| Formula | Space group | System | Method | Remark | top zone-centre optical mode [1/cm] | expt. |
|---|---|---|---|---|---|---|
| La2Ni2AlSi | P4mm | - | r²SCAN | without LO-TO splitting | 317 | - |
| D022 VNi₃ | #139 | +3.38% shear strain between [100] and [001] | PBEsol | without LO-TO splitting | 281 | - |
| MgCrF₆ | #148 | - | r2SCAN+U | without LO-TO splitting | 654 | - |
| SrCa₃Ge₂ | #26 | - | r²SCAN | without LO-TO splitting | 219 | - |
| NiCoS₂ | #166 | - | PBEsol | without LO-TO splitting | 434 | - |
| Sr2ZnZrS5 | Cmc21 | - | r²SCAN | without LO-TO splitting | 357 | - |
| TcNiPdSe₆ | #149 | - | r2SCAN+rVV10 | without LO-TO splitting | 250 | - |
| TaAu₄ | #87 | - | r²SCAN | without LO-TO splitting | 144 | - |
| Cu₂CdGeSe₂S₂ | #1 | - | MACE-MPA-0 (machine-learned potential) | without LO-TO splitting | 302 | - |
| AgBi₂RhO₆ | #146 | - | r²SCAN | without LO-TO splitting | 558 | - |
| ZnMnSiO₄ | #63 | - | r2SCAN+U | without LO-TO splitting | 940 | - |
| orthorhombic BiSbSe3 | Pnma | - | r2SCAN+rVV10 | without LO-TO splitting | 217 | - |
| Lu₂SiS | #166 | - | r²SCAN | without LO-TO splitting | 346 | - |
| sphalerite-type cadmium(II) telluride | - | - | revTPSS | without LO-TO splitting | 132 | highest zone-centre phonon = 141 cm⁻¹ (Raman scattering) |
| magnesia | #160 | on the lattice of ZnO | r²SCAN | without LO-TO splitting | 664 | unstrained MgO (rocksalt, Fm-3m): highest zone-centre phonon = 396 cm⁻¹ (single crystal, 300 K, infrared spectroscopic ellipsometry) |
| Sr₃PbSe₄ | #123 | +1% biaxial strain in the (001) plane, other dimensions held | r²SCAN | without LO-TO splitting | 160 | - |
| ScY3Ag2 | P4/mmm | - | MACE-MPA-0 (machine-learned potential) | without LO-TO splitting | 164 | - |
| NiAs-type TiSe | P63/mmc | - | PBEsol | without LO-TO splitting | 273 | - |
| SrOBr | #12 | - | r2SCAN+D3(BJ) | without LO-TO splitting | 854 | - |
| SrPd₂Au₄ | #139 | - | PBEsol | without LO-TO splitting | 218 | - |
| Sn₂Sc₂Te₅ | #164 | - | r2SCAN+rVV10 | without LO-TO splitting | 233 | - |
| Ni₅Cu₃ | #166 | - | EAM (force field) | without LO-TO splitting | 312 | - |
| CsTaWO₆ | #74 | - | r²SCAN | has imaginary modes; without LO-TO splitting | 957 | - |
| strontium metaborate | #66 | - | B3LYP | without LO-TO splitting | 1239 | - |